DFT results

Experiment gives WS2 (P63/mmc) a refractive index of 2.44 (layered, uniaxial, at 1550 nm, along c, spectroscopic ellipsometry) and a size of the birefringence of 1.31 (roughly, optically negative, for light of 1,550 nm, by spectroscopic ellipsometry, on exfoliated multilayer flakes). Experiment gives WS2 (3R, R3m) an electronic permittivity of 6.8 (along c, 77 K, derived from reflectance at 0.83 um, liquid-nitrogen temperature). According to DFT-HSE06, 2H-WS2 [P6_3/mmc, #194] has an ε_inf of 10.2, a refractive index of 3.20, an optical birefringence of 1.305, a sub-bandgap reflectance of 0.274 and an electronic polarizability αe of 9.80 Å³ per formula unit.
According to DFT-r2SCAN, Cu3TaTeSe2S [Cm, #8] has an ε_inf of 6.88, an ionic dielectric constant of 0.28, a refractive index of 2.62, an optical birefringence of 0.070, a sub-bandgap reflectance of 0.201 and an electronic polarizability αe of 29.3 Å³ per formula unit.
At the DFT-HSE06 level, BiCrO4 [Cmcm, #63] shows an ε_inf of 4.83, a refractive index of 2.20, an optical birefringence of 0.214, a sub-bandgap reflectance of 0.140 and an electronic polarizability αe of 12.1 Å³ per formula unit.
At the DFT-HSE06 level, Gd3CuSiS7 [P6_3, #173] shows an ε_inf of 6.50, a refractive index of 2.55, an optical birefringence of 0.053, a sub-bandgap reflectance of 0.191 and an electronic polarizability αe of 38.1 Å³ per formula unit.
Experimentally, RbAlSiO4 (Pna21) has a refractive index of 1.53 (at 589 nm, in the basal plane). According to DFT-HSE06, ABW-type RbAlSiO4 has an ε_inf of 2.34, a refractive index of 1.53, an optical birefringence of 0.006, a sub-bandgap reflectance of 0.044 and an electronic polarizability αe of 7.91 Å³ per formula unit.
According to DFT-r2SCAN, Mg6Sn2Si [Immm, #71] has an ε_inf of 14.5, an ionic dielectric constant of 7.06, a refractive index of 3.81, an optical birefringence of 0.018, a sub-bandgap reflectance of 0.341 and an electronic polarizability αe of 42.5 Å³ per formula unit.
Experimentally, SnS (Pnma) has an electronic permittivity of 19 (single crystal, along b, 300 K, oscillator fit to polarised far-infrared reflectivity). Experimentally, SnS (orthorhombic) has a refractive index of 3.6 (single crystal, infrared, extrapolated to zero wavelength, excluding lattice and free-carrier parts, infrared reflection). According to DFT-HSE06, SnS [P-1, #2] has an ε_inf of 11.9, a refractive index of 3.45, an optical birefringence of 0.371, a sub-bandgap reflectance of 0.303 and an electronic polarizability αe of 9.28 Å³ per formula unit.
At the DFT-HSE06 level, Cs2LiY(BH4)6 [Fm-3] shows an ε_inf of 2.78, a refractive index of 1.67, an optical birefringence of 0.000, a sub-bandgap reflectance of 0.062 and an electronic polarizability αe of 30.3 Å³ per formula unit.